TaMn6Ir6 [Cmmm, No. 65]
functional: r2SCAN meta-GGA
maximum local moment m_max: 3.80 μB
magnetic polarization J: 0.00 T
absolute DOS spin polarization at E_F: 0.0 %
energy of the lowest non-ferromagnetic order relative to the ferromagnetic state: -388 meV per magnetic atom

Na5Ag2F8 [Cmmm, No. 65]
functional: r2SCAN meta-GGA
remark: the magnetic order is undecided
maximum local moment m_max: 0.38 μB
magnetic polarization J: 0.06 T
absolute DOS spin polarization at E_F: 90 %
energy of the lowest non-ferromagnetic order relative to the ferromagnetic state: 0.0 meV per magnetic atom

Fe2VSb3O12 [I41md, No. 109]
functional: r2SCAN+U
maximum local moment m_max: 4.00 μB
magnetic polarization J: 0.00 T
energy of the lowest non-ferromagnetic order relative to the ferromagnetic state: -65 meV per magnetic atom

MnSe2O7 [R-3, No. 148]
functional: r2SCAN+U
maximum local moment m_max: 4.23 μB
magnetic polarization J: 0.00 T
energy of the lowest non-ferromagnetic order relative to the ferromagnetic state: -9.5 meV per magnetic atom

BaIr2 [Fd-3m, No. 227]
functional: r2SCAN meta-GGA
maximum local moment m_max: 0.28 μB
magnetic polarization J: 0.10 T
absolute DOS spin polarization at E_F: 4 %
energy of the lowest non-ferromagnetic order relative to the ferromagnetic state: 6 meV per magnetic atom

LiPtRhF6 [P-31c, No. 163]
functional: r2SCAN meta-GGA
maximum local moment m_max: 1.30 μB
magnetic polarization J: 0.00 T
energy of the lowest non-ferromagnetic order relative to the ferromagnetic state: -23 meV per magnetic atom

Sr2PbFeO6 [P21/c, No. 14]
functional: r2SCAN+rVV10
maximum local moment m_max: 3.04 μB
magnetic polarization J: 0.00 T
energy of the lowest non-ferromagnetic order relative to the ferromagnetic state: -18 meV per magnetic atom

WAl2 [Fm-3m, No. 225]
functional: HSE06 hybrid DFT
maximum local moment m_max: 1.47 μB
magnetic polarization J: 0.42 T

NiCoS4 [P21/c, No. 14]
functional: r2SCAN meta-GGA
maximum local moment m_max: 1.27 μB
magnetic polarization J: 0.13 T
absolute DOS spin polarization at E_F: 100 %
energy of the lowest non-ferromagnetic order relative to the ferromagnetic state: -24 meV per magnetic atom

BaLa2Al2Si2 [Immm]
functional: r2SCAN meta-GGA
maximum local moment m_max: 0.15 μB
magnetic polarization J: 0.06 T
absolute DOS spin polarization at E_F: 23 %
energy of the lowest non-ferromagnetic order relative to the ferromagnetic state: 9 meV per magnetic atom

lithiophilite (LiMnPO4)
functional: r2SCAN meta-GGA
maximum local moment m_max: 4.20 μB
magnetic polarization J: 0.00 T
energy of the lowest non-ferromagnetic order relative to the ferromagnetic state: -21 meV per magnetic atom
experiment: ordered moment = 4.29 μB (olivine, for Mn)

K2Ni2F9 [P1, No. 1]
functional: r2SCAN+U
maximum local moment m_max: 0.88 μB
magnetic polarization J: 0.06 T
energy of the lowest non-ferromagnetic order relative to the ferromagnetic state: 8 meV per magnetic atom

Mn3Co6Ge2As [P-3m1, No. 164]
functional: r2SCAN meta-GGA
maximum local moment m_max: 3.27 μB
magnetic polarization J: 1.34 T
absolute DOS spin polarization at E_F: 97 %
energy of the lowest non-ferromagnetic order relative to the ferromagnetic state: 108 meV per magnetic atom

Li5Rh2 [P4/mbm]
functional: r2SCAN+rVV10
maximum local moment m_max: 0.53 μB
magnetic polarization J: 0.00 T
absolute DOS spin polarization at E_F: 0.0 %
energy of the lowest non-ferromagnetic order relative to the ferromagnetic state: -12.6 meV per magnetic atom

FrFeSe2 [C2/c]
functional: r2SCAN+rVV10
maximum local moment m_max: 3.37 μB
magnetic polarization J: 0.00 T
energy of the lowest non-ferromagnetic order relative to the ferromagnetic state: -570 meV per magnetic atom

GdCoNi3B [Cmmm, No. 65]
functional: r2SCAN meta-GGA
remark: the magnetic order is undecided
maximum local moment m_max: 7.06 μB
magnetic polarization J: 0.00 T
absolute DOS spin polarization at E_F: 0.0 %

Ni(CN)Cl [Cmce, No. 64]
functional: r2SCAN meta-GGA
maximum local moment m_max: 1.49 μB
magnetic polarization J: 0.00 T
energy of the lowest non-ferromagnetic order relative to the ferromagnetic state: -133 meV per magnetic atom

Zr3Pb [Pm-3n, No. 223]
functional: r2SCAN meta-GGA
maximum local moment m_max: 0.18 μB
magnetic polarization J: 0.13 T
absolute DOS spin polarization at E_F: 25 %
energy of the lowest non-ferromagnetic order relative to the ferromagnetic state: 9 meV per magnetic atom

MnO2 [C2/m, No. 12]
functional: DFT (PBE)
maximum local moment m_max: 2.29 μB
magnetic polarization J: 0.25 T
energy of the lowest non-ferromagnetic order relative to the ferromagnetic state: -95 meV per magnetic atom
experiment: MnO2 (P42/mnm): ordered moment = 2.34 μB (for Mn)

Cs2MnTe2 [Ibam]
functional: r2SCAN meta-GGA
maximum local moment m_max: 4.35 μB
magnetic polarization J: 0.00 T
energy of the lowest non-ferromagnetic order relative to the ferromagnetic state: -86 meV per magnetic atom

La2Ni2Se [R-3m, No. 166]
functional: r2SCAN+rVV10
maximum local moment m_max: 0.29 μB
magnetic polarization J: 0.04 T
absolute DOS spin polarization at E_F: 48 %
energy of the lowest non-ferromagnetic order relative to the ferromagnetic state: 0.0 meV per magnetic atom

TiFeGe [P-62m, No. 189]
functional: r2SCAN meta-GGA
maximum local moment m_max: 2.29 μB
magnetic polarization J: 0.00 T
absolute DOS spin polarization at E_F: 0.0 %
energy of the lowest non-ferromagnetic order relative to the ferromagnetic state: -86 meV per magnetic atom

EuGeF [R-3m, No. 166]
functional: r2SCAN meta-GGA
remark: the magnetic order is undecided
maximum local moment m_max: 6.72 μB
magnetic polarization J: 0.00 T
absolute DOS spin polarization at E_F: 0.0 %
energy of the lowest non-ferromagnetic order relative to the ferromagnetic state: -0.4 meV per magnetic atom

Fe8Sb [R-3, No. 148]
functional: r2SCAN meta-GGA
maximum local moment m_max: 2.74 μB
magnetic polarization J: 2.14 T
absolute DOS spin polarization at E_F: 35 %
energy of the lowest non-ferromagnetic order relative to the ferromagnetic state: 253 meV per magnetic atom

FeScGa2O6 [R3]
functional: r2SCAN+U
remark: the magnetic order is undecided
maximum local moment m_max: 3.99 μB
magnetic polarization J: 0.00 T
energy of the lowest non-ferromagnetic order relative to the ferromagnetic state: 0.0 meV per magnetic atom

CrClF [Pmmn, No. 59]
functional: r2SCAN+rVV10
maximum local moment m_max: 3.01 μB
magnetic polarization J: 0.00 T
energy of the lowest non-ferromagnetic order relative to the ferromagnetic state: -2 meV per magnetic atom

CsAgMnO3 [Pmma]
functional: r2SCAN+U
remark: the magnetic order is undecided
maximum local moment m_max: 2.54 μB
magnetic polarization J: 0.27 T
absolute DOS spin polarization at E_F: 100 %
energy of the lowest non-ferromagnetic order relative to the ferromagnetic state: 0.0 meV per magnetic atom

Li3MnF5 [P21, No. 4]
functional: DFT (PBE)
maximum local moment m_max: 4.14 μB
magnetic polarization J: 0.00 T
energy of the lowest non-ferromagnetic order relative to the ferromagnetic state: -38 meV per magnetic atom

VO2 [P21/c, No. 14]
functional: r2SCAN+U
maximum local moment m_max: 0.80 μB
magnetic polarization J: 0.35 T
energy of the lowest non-ferromagnetic order relative to the ferromagnetic state: 15 meV per magnetic atom

Mn4RhBi4 [P63/mmc, No. 194]
functional: r2SCAN meta-GGA
maximum local moment m_max: 4.23 μB
magnetic polarization J: 0.94 T
absolute DOS spin polarization at E_F: 17 %
energy of the lowest non-ferromagnetic order relative to the ferromagnetic state: 108 meV per magnetic atom

LaCo4Ni [P-6m2, No. 187]
functional: DFT (PBE)
maximum local moment m_max: 1.54 μB
magnetic polarization J: 0.78 T
absolute DOS spin polarization at E_F: 79 %
energy of the lowest non-ferromagnetic order relative to the ferromagnetic state: 65 meV per magnetic atom

CaMoF6 [R-3]
functional: r2SCAN+U
remark: the magnetic order is undecided
maximum local moment m_max: 1.13 μB
magnetic polarization J: 0.18 T
energy of the lowest non-ferromagnetic order relative to the ferromagnetic state: 0.0 meV per magnetic atom